Simulation summary

[optB86b-vdW] rhombohedral Y2Te2Se (#166): magnetization M = 0.00 μ_B/atom
[r2SCAN] ZrGeO4 (I41/amd), at 600 K: lattice thermal conductivity (κl) along [100] = 6.5 W/mK, lattice contribution to the b-axis thermal conductivity = 6.5 W/mK, κph ∥ c = 7.6 W/mK
[r2SCAN] monoclinic NbTa2Ti4Al3O20 (#8): calculated lowest direct bandgap = 2.41 eV
[r2SCAN] trigonal RhSi2O13P3 (#150): largest electro-optic tensor element rij = 0.11 pm/V, max. electro-optic FOM (n³r) = 0.49 pm/V, maximum n³r/ε with ε along the applied field = 0.10 pm/V
[r2SCAN+rVV10] triclinic C15H18N2O3 (#2): average electron effective mass = 10.00 m_e
[Boltzmann equation in PET-MAD, on a structure that the potential relaxed and DFT didn't] wurtzite-stannite CZTS, temperature: 300: fractional contribution of the wave-like channel to κph at T = 300 K from the BTE using a machine-learning potential (MLP) = 2.00 %, relative weight of the four-phonon channel in the scattering of phonons that carry heat, from MLIP-based Boltzmann transport at 300 K = 17.0 %, Λ50 at 300 K (phonon BTE, MLIP) = 132.0 nm, aa component of the lattice thermal conductivity tensor at 300 K (phonon Boltzmann equation, ML interatomic potential) = 7.34 W/mK, κ_lat along the b axis at 300 K from the phonon Boltzmann equation with a machine-learned potential = 7.31 W/mK, c-axis phonon thermal conductivity κph at T = 300 K (Boltzmann transport equation, MLFF) = 7.38 W/mK; vs observed: Cu2ZnSnS4 (I-4): thermal conductivity = 4.72 W/(m K) (300 K)
[OFR2] fct PtCo: volume per atom = 13.0 Å³/atom; vs observed: volume = 13.34 Å³/atom (diffraction)
[HSE06] tetragonal EuCaH2Cl2 (#99): calculated energy band gap = 2.54 eV
[MS2] cubic Y4PbCaO8 (#216) (remark: doubtful: it includes the strain energy of another functional's geometry): E_form = -3.14 eV/atom
[r2SCAN+rVV10 with HSE06 band edges] BaGaAlTe4 (P4/nbm), Ga on Al's site, in the growth that favours it most: formation energy for EF in the middle of the band gap = 0.00 eV
[r2SCAN] rhombohedral Al6PtDy2Si4 (#166): per-atom electron population of the occupied Si(3p) states = 3.2, centroid of the occupied Si 3p PDOS (EF = 0) = -3.32 eV
[HSE06] hexagonal Pd5Pt(11-20) surface (#187), 6.8 Å film: WF = 4.81 eV
[PBEsol] orthorhombic AlTaO4 (aluminum tantalate) (#36): E_form = -2.79 eV/atom
[r2SCAN+rVV10] β-Ta2N(10-10) on hexagonal AlN(11-20): minimum interfacial distance = 2.06 Å, interface dipole Δ = 0.14 eV
[HSE06 + spin-orbit coupling] ZnS1−xTex (x = 0.8125)/ZnSe1−xTex (x = 0.6875) interface grown on ZnS0.1875Te0.8125(001): band offset CBM(ZnSe0.3125Te0.6875) − CBM(ZnS0.1875Te0.8125) = -0.039 eV, band offset VBM(ZnS0.1875Te0.8125) − VBM(ZnSe0.3125Te0.6875) = 0.023 eV, calculated Eg(ZnS0.1875Te0.8125) = 1.882 eV, calculated Eg(ZnSe0.3125Te0.6875) = 1.866 eV
[r2SCAN] hexagonal Ti2GeN (#194): reflectivity (450 nm) = 50 %, reflectivity (550 nm) = 55 %, reflectivity (633 nm) = 52 %, reflectivity (650 nm) = 52 %
[r2SCAN] orthorhombic In2RhMg8 (#71): absorption cross section per unit volume of a small sphere in water from 400 to 700 nm = 11 μm²/μm³, absorption cross section per unit volume of a small sphere in water from 700 to 1350 nm = 4.6 μm²/μm³
[r2SCAN shifted to the HSE06 gap] trigonal Os2TlRb3O8 (#164): calculated energy difference ΔE (absorption onset minus band gap) = 0.01 eV, direct absorption onset at α = 10 μm⁻¹ = 2.46 eV, direct-transition absorption coefficient α(589 nm) = 0.00 per μm, photovoltaic efficiency limit of a 0.5 μm film from direct optical transitions = 13.2 %
[r2SCAN+U] rhombohedral VCr2InO6 (#146): elastic tensor component C15 = 5.4 GPa
[r2SCAN+U] orthorhombic Mn16O31N (#42): magnetization M = 0.10 μ_B/atom
[HSE06] PaHCl2 (R3m): calculated energy band gap = 0.18 eV
[r2SCAN] orthorhombic InLa3Ge2 (#71): saturation magnetisation μ_0M_s = 0.012 T, spin polarization at EF = 9 %
[r2SCAN] KPtIO6 (P312), at 600 K: 50% quantile of the κL-weighted phonon frequency distribution for a 100 nm grain size = 77 cm-1, 90% quantile of the κL-weighted phonon frequency distribution for a 100 nm grain size = 223 cm-1
[r2SCAN with HSE06 band edges] monoclinic Bi2AgLiS4 (#10), V_{S}, site 2m at 0.24 0 0.75, in the growth that favours it most (remark: further charges may be stable): defect formation energy of the +2 charge state for EF at the valence band edge = 0.44 eV, defect formation energy of the 0 charge state for EF at the valence band edge = 1.28 eV